compound, symmetry, case, theory, volume [Å³ per atom], experimental value
Ba4In3Ga, Pmm2, -, r2SCAN, 40.0, -
LaBi2O4Br, "P4/mmm, tetragonal", -, rMS-RPBEl, 19.1, -
Ca2Ga5Al3, "P-4m2, tetragonal", -, r2SCAN, 20.3, -
Sc3B, "P-3m1, trigonal", -, r2SCAN, 19.2, -
BaAuZn2Ga, "I4mm, tetragonal", -, PBEsol, 21.5, -
Heusler Cu2HfAl, Fm-3m, -, r2SCAN, 14.6, -
MnCoIr2, C2/m, -, r2SCAN, 13.3, -
RbBeNbO4, "Pna2_1, orthorhombic", -, r2SCAN, 16.2, -
Tl2Ni(SeO4)2·6H2O, P21/c, -, r2SCAN+U, 11.3, -
Co2Pd3ZnAl3, I4mm, -, r2SCAN, 13.3, -
La2SbS, "Imma, orthorhombic", -, r2SCAN, 30.5, -
ScNi4Au, "F-43m, cubic", -, r2SCAN, 12.9, -
RbCe2CuS4, "Cmcm, orthorhombic", -, r2SCAN+rVV10, 25.4, -
NbTa2Ru3, "Cmmm, orthorhombic", -, r2SCAN+rVV10, 15.8, -
Ag2FeSnS4, "Fmm2, orthorhombic", -, SevenNet-0 (machine-learned potential), 23.1, Ag2FeSnS4 (I-42m): volume 22.57 Å³/atom (diffraction)
PdCu2Ga2, C2/m, -, r2SCAN, 13.4, -
Mg3IrGa3, C2/m, -, r2SCAN, 18.5, -
Ba2YInTe5, "Cmc2_1, orthorhombic", -, MS2, 36.4, "volume 35.49 Å³/atom (153 K, diffraction)"
Mg2PN3, Cmc21, -2.4% uniaxial strain along [010], PET-OMAD-S (machine-learned potential), 10.8, unstrained Mg2PN3 (Cmc21): volume 10.87 Å³/atom (diffraction)
SrZnO2, "R-3m, rhombohedral", (0001)-plane biaxial strain: -2.4%, PBEsol+D3(BJ), 17.5, unstrained SrZnO2 (Pnma): volume 13.90 Å³/atom (diffraction)
Li2BaSrP2, "C2/m, monoclinic", -, PBEsol, 23.0, -
TlZnCdBO3Cl2, "R3, rhombohedral", pressure: 0.5 GPa, PBEsol, 21.9, -
Bi2O2Se, "I4/mmm, tetragonal", -, vdW-DF-cx, 18.4, volume 18.49 Å³/atom (diffraction)
ZrTiSn, "P-62m, hexagonal", -, r2SCAN, 20.9, -
Ta2TiC3, P4/nmm, -, r2SCAN+SOC, 10.8, -
hcp Cu, P63/mmc, -, PET-OMAD-S (machine-learned potential), 11.3, Cu (Fm-3m): volume 11.50 Å³/atom (diffraction)
face-centered cubic Rn, -, -, LDA, 54.8, -
YPdAl6, "P4/mmm, tetragonal", -, r2SCAN, 18.7, -
CrNi2B4, Immm, -, r2SCAN, 7.8, -
Sn3SiGe4, P-43m, -, GFN1-xTB (tight binding), 26.7, -
RhPb2, "I4/mcm, tetragonal", -, HSE06, 21.8, volume 21.64 Å³/atom (diffraction)
MgHg3Se3Te, "P3m1, trigonal", (11-20)-plane biaxial strain: +3%, r2SCAN, 31.1, -